First-principles data

DFT-r2SCAN predicts that PrAgSn (P63mc) has an Ag-site V_zz of 4.78 ×10²¹ V/m², a η_Q(Ag) of 0.00, a Sn-site V_zz of 5.54 ×10²¹ V/m² and a η_Q(Sn) of 0.00.
DFT-PBEsol predicts that C40 chromium disilicide (P6₂22) ((0001)-plane biaxial strain: -1.5%) has a minimum optical phonon frequency ω_min at the Γ point (imaginary modes negative) of 208.3 cm^-1, a lattice thermal conductivity (κ_xx + κ_yy + κ_zz)/3 at room temperature of 30.54 W/m·K, a κ_lat ⊥ c at room temperature of 29.53 W/m·K, a c-axis component of the lattice thermal conductivity tensor at room temperature of 32.56 W/m·K and an orientation-averaged phonon thermal conductivity at room temperature for isotopically pure material of 32.69 W/m·K. In experiments on unstrained CrSi2 (P6222), the thermal conductivity is 6 W/(m K) (ceramic, 298 K, pressed and sintered), the thermal conductivity is 10.5 W/(m K) (single crystal, in the basal plane, 300 K, less the electrons' part) and the thermal conductivity is 14.5 W/(m K) (single crystal, along c, 300 K, less the electrons' part).
HSE06 + spin-orbit coupling gives electron carriers in OsSbSe (P2₁/c) a highest power factor normalised by the relaxation time at room temperature of 29 ×10¹⁰ W/(m K² s), a highest power factor normalised by the relaxation time at 600 K of 44 ×10¹⁰ W/(m K² s) and a highest power factor normalised by the relaxation time at 900 K of 50 ×10¹⁰ W/(m K² s).
DFT-r2SCAN predicts that the (001) surface of VCr2AlB4 (Pmmm) (ending in half a plane of Al over Cr) has a site-projected magnetic moment of the outermost Cr atoms of 1.93 μ_B.
DFT-HSE06 predicts that Ba₆Cu₉O₂₀Y₃ (Pmmm) has a maximum magnitude of the atomic-sphere moment μ(Cu) of 0.68 μ_B and a maximum magnitude of the atomic-sphere moment μ(O) of 0.16 μ_B.
DFT-r2SCAN gives F₁₃Hf₂K₅ (C2/m) (for T = 300 K) a cubic-to-harmonic force ratio in percent at classical thermal displacements of 21, a 4ph percentage of the scattering rate of heat-carrying modes of 16 and an off-diagonal contribution to lattice thermal conductivity in percent of 33.
r2SCAN+U and HSE06 gives LaMnNbO₆Sr (Pc) (remark: signs depend on the cell's orientation) a piezoelectric charge coefficient d31 of 1.4 pC/N, a piezoelectric charge coefficient d32 of 0.0 pC/N, a piezoelectric charge coefficient d33 of -3.0 pC/N and a piezoelectric charge coefficient d35 of -0.3 pC/N.
r2SCAN + spin-orbit coupling predicts that electron carriers in AlCaLiN₂ (P2₁/c) has a thermoelectric power (TEP) at room temperature with doping of 1e+18 per cubic centimetre of -579 μV K⁻¹, a thermoelectric power (TEP) at room temperature with doping of 1e+19 per cubic centimetre of -381 μV K⁻¹, a thermoelectric power (TEP) at room temperature with doping of 1e+20 per cubic centimetre of -193 μV K⁻¹ and a thermoelectric power (TEP) at room temperature with doping of 1e+21 per cubic centimetre of -58 μV K⁻¹.